Simulation summary

formula & space group & system & functional & remark & result & expt. \\
\hline
YBa₃Sb₃ & C2/c, No. 15 & calcium-for-barium substitution (4-fold site), 1 in 12 & HSE & - & calculated widest gap near the Fermi level 0.780 eV; calculated gap between filled and empty levels 0.780 eV & - \\
CuCaBaGe₂Si & Fmmm, No. 69 & - & r²SCAN & - & plasma frequency 1.78 eV; rms Fermi velocity 4.33 ×10⁵ m/s; resistivity times mean free path 69.3 ×10⁻¹⁶ Ω m²; lowest plasma frequency 1.39 eV; highest plasma frequency 2.04 eV; resistivity times mean free path along best axis 53.1 ×10⁻¹⁶ Ω m² & - \\
PtRaTeO₆ & P312, No. 149 & - & HSE & - & calculated least direct gap 3.92 eV; calculated band gap with spin-orbit coupling 3.72 eV; calculated least direct gap with spin-orbit coupling 3.72 eV & - \\
Co2Ni2Pt & C2/m & - & r²SCAN & - & unscreened plasma energy of free electrons 6.07 eV; least unscreened plasma energy over polarisations 5.92 eV; plasmonic quality −ε1/ε2 at 633 nm 0.42; sunlight absorbed by an opaque piece 29 %; daylight through a 10 nm film 17 %; width of hyperbolic range 0.00 eV & - \\
Al₉Fe₃Y & C2/m, No. 12 & - & r²SCAN & - & mean Bader charge (Y) 1.55 e; mean Bader charge (Fe) -2.26 e; mean Bader charge (Al) 0.58 e & - \\
Y3ScO6 & R-3 & at 300 K & r²SCAN & - & lattice thermal conductivity (a) 13 W/(m K); lattice thermal conductivity (b) 13 W/(m K); lattice thermal conductivity (c) 12 W/(m K) & - \\
I4/mmm Pt2Si(100) on Fm-3m Mg2Si(111) & - & - & r²SCAN+rVV10 & this method failed a lab check: work of separation & work of separation 2.18 J/m² & - \\
MoNb₂SiGe₅ & C2, No. 5 & - & GGA-PBEsol & - & lowest optical phonon at the zone centre (negative if imaginary) 111.2 cm⁻¹ & - \\
C₈H₁₆N₂O₁₂Se₂V₂ & P1̄, No. 2 & - & r²SCAN+rVV10 & - & electrons per atom (filled shells, N 2p) 2.5; band centre from the valence band top (filled shells, N 2p) -7.86 eV; electrons per atom (filled shells, H 1s) 0.6; band centre from the valence band top (filled shells, H 1s) -6.54 eV; electrons per atom (filled shells, V 3d) 3.0; band centre from the valence band top (filled shells, V 3d) -3.39 eV & - \\
CaIrAs & P213 & - & r²SCAN+rVV10 & - & shear modulus 20 GPa; Young's modulus 55 GPa & - \\
Al₂Mg₃Sc₂ & Cmmm, No. 65 & - & r²SCAN & - & interband ε2 (3 eV) 8.0; interband ε2 (5 eV) 6.9 & - \\
(111̄)-oriented Na₇O₆P surface & Cm, No. 8 & - & GGA-PBEsol & - & surface energy 0.41 J/m2 & - \\
PuSrO₂Cl & P2₁/m, No. 11 & - & r²SCAN & - & magnetisation 0.54 T & - \\
K2ZnCr2O8·2H2O & C2/c & - & r²SCAN & - & r2SCAN gap without the coupling 2.96 eV & - \\
C₇H₄N₂O₂Se & P2₁, No. 4 & - & r²SCAN+rVV10 & - & field gradient Vzz (Se) -58.9 ×10²¹ V/m²; field gradient's asymmetry (Se) 0.79 & - \\
C₂H₆Cl₅TaTe & Cmc2₁, No. 36 & - & r²SCAN+rVV10 & doubtful & electron effective mass 4.91 m_e & - \\
BaCa2PdO5 & Immm & electrons & HSE06 with spin–orbit coupling & - & Seebeck coefficient at 300 K (doping 1e+18 per cm³) -465 μV/K; Seebeck coefficient at 300 K (doping 1e+19 per cm³) -274 μV/K; Seebeck coefficient at 300 K (doping 1e+20 per cm³) -130 μV/K; Seebeck coefficient at 300 K (doping 1e+21 per cm³) -45 μV/K & - \\
ZrSnS3 & Pnma & S on Sn's site, in the growth that favours it most & r²SCAN+rVV10 with HSE06 band edges & further charges may be stable & formation energy with Fermi level at valence band top (charge +2) 1.42 eV; formation energy with Fermi level at valence band top (charge +1) 1.83 eV; formation energy with Fermi level at valence band top (charge 0) 2.11 eV & - \\
β-niobium(V) oxynitride & - & - & DD-r²SCANH with spin-orbit coupling & - & calculated band gap 2.72 eV & NbON (P21/c): band gap 2.1 eV (film) \\
AgBa₈O₂ & C2/c, No. 15 & - & r²SCAN+rVV10 & - & log moment slope with log volume -0.50; hydrostatic bulk modulus 10.0 GPa & - \\
AuK₂ & I4/mcm, No. 140 & - & r²SCAN & - & absorption of a small sphere in water (400 to 700 nm) 26 μm²/μm³; absorption of a small sphere in water (700 to 1350 nm) 22 μm²/μm³ & - \\
Cu₃KCsRbP₂ & R3m, No. 160 & 1 + 1 superlattice & PET-OMat-S+D3(BJ) (machine-learned potential) & - & volume 24.9 Å³/atom & - \\
Mo₂ZrSiC₄ & P3m1, No. 156 & - & r²SCAN & - & volume 12.9 Å³/atom & - \\
MnCa₂I₆ & P3̄1m, No. 162 & at 2 GPa & rev-vdW-DF2+SOC & - & largest spin moment on one atom 4.313 μB; largest orbital moment on one atom, in size 0.028 μB & - \\